First-principles data

With HSE06 + SOC, we obtain for n-type conduction in yavapaiite-type BaGeP₂O₈ (C2/m, #12) a 300 K Seebeck coefficient when doped to 1e+18 carriers per cubic centimeter of -431 uV/K, a 300 K Seebeck coefficient when doped to 1e+19 carriers per cubic centimeter of -239 uV/K, a 300 K Seebeck coefficient when doped to 1e+20 carriers per cubic centimeter of -88 uV/K and a 300 K Seebeck coefficient when doped to 1e+21 carriers per cubic centimeter of -50 uV/K. Calculations on Y2Ru2Zn3 (C2/m) with r²SCAN yield a shear modulus of 31.1 GPa, a modulus of elasticity of 84.6 GPa, a Poisson's ratio (μ) of 0.36, a crystallographic density Dx of 7.29 g/cm3, a bulk modulus B of 101 GPa and a universal anisotropy index A^U of 0.74. Calculations on AuP2 (P21/c) with GGA-PBEsol yield a VRH shear modulus G of 36.41 GPa, an aggregate Young's modulus Y (VRH) of 91.62 GPa, a VRH Poisson's ratio of 0.258, a longitudinal sound velocity vl (polycrystalline) of 3.796 km s⁻¹ and a S-wave velocity of the polycrystalline material of 2.168 km s⁻¹. With r²SCAN, we obtain for Nb₃Ag₂TeS₆ (Amm2, #38) a PDOS(EF) of silver 4d orbitals per eV per atom of Ag of 0.043, a PDOS(EF) of niobium 4d orbitals per eV per atom of Nb of 0.88, a PDOS(EF) of tellurium 5s orbitals per eV per atom of Te of 0.045, a PDOS(EF) of tellurium 5p orbitals per eV per atom of Te of 0.23 and a PDOS(EF) of sulfur 3p orbitals per eV per atom of S of 0.11. Calculations on MoFeO₄F (C2/c, #15) with r2SCAN+U yield a conduction-band effective mass of 5.90 m_e. With r²SCAN, we obtain for PtPd₅As (P4/mmm, #123) a C11 of 233 GPa, a C12 of 161 GPa, a C13 of 148 GPa, a C33 of 244 GPa, a C44 of 61.6 GPa and a C66 of 82.0 GPa. Experiment gives unstrained TaN (P-6m2) a volume of 10.78 Å³/atom (diffraction). Calculations on theta-TaN (+1.5% biaxial strain in the (10-10) plane) with PET-MAD-S 1.6 (machine-learned potential) yield a volume of 11.0 A^3/atom. With r2SCAN+rVV10, we obtain for C19H12N2O2S (P-1) an average Bader volume of C of 10.5 Å³, an average Bader volume of H of 6.6 Å³, an average Bader volume of O of 16.4 Å³, an average Bader volume of N of 10.9 Å³ and an average Bader volume of S of 20.6 Å³. With r²SCAN, we obtain for AgIn4Sn (Fddd) a volume of 25.0 A^3/atom. Calculations on a (221) slab of Ag₃KS₂ (Fd3̄m, #227) with r2SCAN+rVV10 (remark: perhaps lowered by a distortion) yield a surface energy σ of 0.52 J/m². Calculations on kesterite-type ZnAg₂GeS₄ with r²SCAN yield a shear modulus of 19 GPa and a modulus of elasticity of 51 GPa. Calculations on SnCdK₂ (Cmcm, #63) with r²SCAN yield a shear modulus of 9.0 GPa, a modulus of elasticity of 22.5 GPa, a Poisson's ratio (μ) of 0.25, a crystallographic density Dx of 3.39 g/cm3, a bulk modulus B of 15.2 GPa and a universal anisotropy index A^U of 1.2.